First-principles data

DFT (r2SCAN) gives ordered Sc<sub>2</sub>Hf<sub>0.5</sub>Zr<sub>0.5</sub>Co<sub>3</sub> (space group I4/mmm, tetragonal) a density of states within about 0.4 eV of the Fermi level of 0.392 states/eV per atom, a spin polarisation near the Fermi level of 37.45 % and a largest spin moment on one atom of 1.171 μB. rMS-RPBEl predicts that a neutral Pt vacancy defect (Vac<sub>Pt</sub>) (5-fold site) in Ba<sub>2</sub>Pt<sub>3</sub>AuGa<sub>4</sub> (space group P-4m2, tetragonal) (30-site supercell) has a density of states within about 0.4 eV of the Fermi level of 0.517 states/eV per atom. rVV10 predicts that Cu substituting for Nb (site 2 of 2) in NbSe2 (space group P63/mmc) (1 in 12) has a density of states within about 0.4 eV of the Fermi level of 0.681 states/eV per atom. rVV10 gives CTe<sub>2</sub> (space group Pbcn, orthorhombic) (pressurized to 2 GPa) a density of states within about 0.4 eV of the Fermi level of 0.391 states/eV per atom. r²SCAN+D3(BJ) predicts that NiPt<sub>2</sub>Se<sub>6</sub> (space group R-3, rhombohedral) has a density of states within about 0.4 eV of the Fermi level of 0.365 states/eV per atom, a highest zone-centre vibration of the computed cell of 266.8 cm⁻¹ and an energy of mixing from NiSe2 and PtSe2 in the P-3m1 structure of 12.58 meV/atom. HSE12 gives Ru<sub>2</sub>O<sub>5</sub> (space group C2/c, monoclinic) a density of states within about 0.4 eV of the Fermi level of 0.318 states/eV per atom. AM05 predicts that Ba2Hf13O22 (space group Cmce) has a density of states within about 0.4 eV of the Fermi level of 0.279 states/eV per atom. hybrid DFT (HSE06) gives tetragonal W<sub>5</sub>Si<sub>3</sub> ((110)-plane biaxial strain: +0.8%) a density of states within about 0.4 eV of the Fermi level of 0.450 states/eV per atom, an energy relative to the unstrained cell of 3.112 meV/atom and a mean in-plane stress, positive in tension of 4.242 GPa. HISS gives a neutral O vacancy defect (Vac<sub>O</sub>) (5-fold site) in LaBiRu<sub>2</sub>O<sub>6</sub> (space group R3, rhombohedral) (30-site supercell) (remark: doubtful: the average over energy may be far from the value at the Fermi level itself, and can even change the other way) a density of states within about 0.4 eV of the Fermi level of 0.262 states/eV per atom. HSE12s gives a Pt-for-Cu substitution (Pt<sub>Cu</sub>) (6-fold site) in LaCu<sub>7</sub>O<sub>12</sub> (space group Im-3, cubic) (1/14 substitution) (remark: doubtful: the cells may be in different spin or electronic states, so their differences needn't come from the stated change) a density of states within about 0.4 eV of the Fermi level of 0.180 states/eV per atom. hybrid DFT (HSE06) predicts that VNi<sub>5</sub> (space group Cmmm, orthorhombic) (remark: doubtful: the cells may be in different spin or electronic states, so their differences needn't come from the stated change) has a density of states within about 0.4 eV of the Fermi level of 0.605 states/eV per atom. AM05+SOC predicts that Li<sub>2</sub>UN<sub>2</sub> (space group P-3m1, trigonal) has a density of states within about 0.4 eV of the Fermi level of 0.842 states/eV per atom, a largest spin moment on one atom of 1.050 μB and a largest orbital moment on one atom, in size of 1.344 μB. OFR2 gives a neutral Sb antisite on the Bi site (Sb<sub>Bi</sub>) in BiSbAs<sub>2</sub> (space group Pm, monoclinic) (32-site supercell) a density of states within about 0.4 eV of the Fermi level of 0.149 states/eV per atom. HSE12s predicts that Pd<sub>3</sub>Al (space group P4/mbm, tetragonal) has a density of states within about 0.4 eV of the Fermi level of 0.303 states/eV per atom. OFR2 gives Ti<sub>2</sub>Zn<sub>3</sub>Rh<sub>3</sub> (space group R-3m, rhombohedral) ((1+1) SL) a density of states within about 0.4 eV of the Fermi level of 0.850 states/eV per atom. DFT (r2SCAN) predicts that BaTa4C6 (space group P4/mmm) (on the lattice of BaTa4O6) has a density of states within about 0.4 eV of the Fermi level of 0.496 states/eV per atom. DFT (r2SCAN) predicts that a S-for-N substitution (S<sub>N</sub>) (site 3 of 4) in ordered Ga<sub>1.5</sub>Al<sub>1.5</sub>N<sub>2</sub>P (space group P3m1, trigonal) (1/12 substitution) has a density of states within about 0.4 eV of the Fermi level of 0.118 states/eV per atom. DFT-PBEsol predicts that a Mg-for-Ti substitution (Mg<sub>Ti</sub>) in MnTiVSe<sub>4</sub> (space group P1, triclinic) (1/4 substitution) has a density of states within about 0.4 eV of the Fermi level of 0.534 states/eV per atom, a spin polarisation near the Fermi level of 2.85 %, a net spin moment of the cell of 0.115 μB and a largest spin moment on one atom of 3.735 μB. SG4 gives a neutral N interstitial in YbPtSb (space group F-43m) (24-atom cell) a density of states within about 0.4 eV of the Fermi level of 0.576 states/eV per atom. r²SCAN+rVV10 gives L11 CuNi (remark: doubtful) a density of states within about 0.4 eV of the Fermi level of 0.941 states/eV per atom, a spin polarisation near the Fermi level of -40.94 % and a largest spin moment on one atom of 0.332 μB. hybrid DFT (HSE06) gives a neutral Cu antisite on the Pd site (Cu<sub>Pd</sub>) (site 2 of 2) in Pd<sub>3</sub>Cu<sub>3</sub>Sn<sub>2</sub> (space group Pmm2, orthorhombic) (32-site supercell) a density of states within about 0.4 eV of the Fermi level of 0.274 states/eV per atom. r²SCAN+SOC gives Ir<sub>27</sub>AuRh<sub>4</sub> (space group Cmmm, orthorhombic) a density of states within about 0.4 eV of the Fermi level of 0.964 states/eV per atom. r²SCAN-L predicts that Ta<sub>6</sub>TiVCo<sub>4</sub> (space group Amm2, orthorhombic) has a density of states within about 0.4 eV of the Fermi level of 1.046 states/eV per atom and an energy of mixing from Ta3TiCo2 and Ta3VCo2 in the Fmm2 structure of 0.280 meV/atom. DFT (LDA) predicts that W<sub>3</sub>VS<sub>6</sub>Se<sub>2</sub> (space group P3m1, trigonal) (pressurized to 1 GPa) has a density of states within about 0.4 eV of the Fermi level of 0.185 states/eV per atom, a spin polarisation near the Fermi level of -8.56 % and a largest spin moment on one atom of 0.601 μB. hybrid DFT (HSE06) predicts that Ti substituting for Zr in ZrTaV2Ge2 (space group P4mm) (1 in 4) has a density of states within about 0.4 eV of the Fermi level of 0.315 states/eV per atom. rVV10 gives a neutral Se vacancy defect (Vac<sub>Se</sub>) (next to 1 Hf and 2 Ta) in Hf<sub>3</sub>TaS<sub>2</sub>Se<sub>6</sub> (space group P2/m, monoclinic) (36-site supercell) a density of states within about 0.4 eV of the Fermi level of 0.276 states/eV per atom. DFT (LDA) gives Ta<sub>3</sub>O<sub>8</sub> (space group Pmma, orthorhombic) (ε_[010] = +0.75%, uniaxial) a density of states within about 0.4 eV of the Fermi level of 0.401 states/eV per atom. DFT (r2SCAN) gives La<sub>2</sub>TaIr<sub>3</sub>Si<sub>4</sub> (space group P-4m2, tetragonal) a density of states within about 0.4 eV of the Fermi level of 0.546 states/eV per atom. In the lab, unstrained MnN (theta-MnN, tetragonally distorted NaCl type, I4/mmm) shows an ordered moment of 3.3 μB (for Mn, 300 K, neutron powder diffraction). DFT (LDA) predicts that θ-MnN ((001)-plane biaxial strain: +1.6%) has a density of states within about 0.4 eV of the Fermi level of 0.565 states/eV per atom and a largest spin moment on one atom of 3.009 μB. DFT-PBEsol gives Hf<sub>2</sub>Ga<sub>5</sub> (space group P4/mbm, tetragonal) a density of states within about 0.4 eV of the Fermi level of 0.486 states/eV per atom, an elastic constant C11 of 161.9 GPa, an elastic constant C12 of 37.46 GPa, an elastic constant C13 of 81.49 GPa, an elastic constant C33 of 179.9 GPa and an elastic constant C44 of 88.26 GPa. DFT (r2SCAN) gives HfVNi2Ge2 (space group Pmm2) (2 + 2 superlattice) a density of states within about 0.4 eV of the Fermi level of 0.702 states/eV per atom, a spin polarisation near the Fermi level of 26.19 % and a largest spin moment on one atom of 1.833 μB. DFT-PBEsol gives CaLa<sub>2</sub>Zn (space group P4/mmm, tetragonal) a density of states within about 0.4 eV of the Fermi level of 1.233 states/eV per atom.